Simulation summary

BN (space group P-6m2), at 3 GPa by rev-vdW-DF2 => change in volume -6.434 %
YTe (yttrium monotelluride) (space group P6₃/mmc) by DFT-PBE => density 6.11 g/cm³, energy above competing phases -102 meV/atom, cohesive energy 4.66 eV/atom, states at Fermi level 0.42 per eV per atom
SrAuSi₃ (space group I4mm), neutral N interstitial, 25-atom supercell, +0.75% in-plane biaxial strain, (001)-oriented in the ordered crystal's frame, pure-element reservoirs by PET-OMat-S (machine-learned potential) => formation energy -0.13 eV
CsPd5SbS2 (space group P4/mmm) by DFT-PBEsol => density 8.09 g/cm³, states at Fermi level 0.37 per eV per atom
La₃FeO₅ (space group Cm) by r²SCAN+U => density 5.81 g/cm³, energy above competing phases 129 meV/atom
LuPt2CdSb2 (space group P-4m2) by DFT-r2SCAN => volume 22.6 Å³/atom
α′-Ag₃In (space group Pm3̄m) by DFT-PBEsol => volume 17.7 Å³/atom; vs observed: volume = 17.79 Å³/atom (diffraction)
AgP₃ (space group I4̄2d) by r²SCAN+rVV10 => density 4.33 g/cm³, energy above competing phases 134 meV/atom, cohesive energy 3.36 eV/atom; vs observed: AgP3 (phase not stated): density = 3.881 g/cm³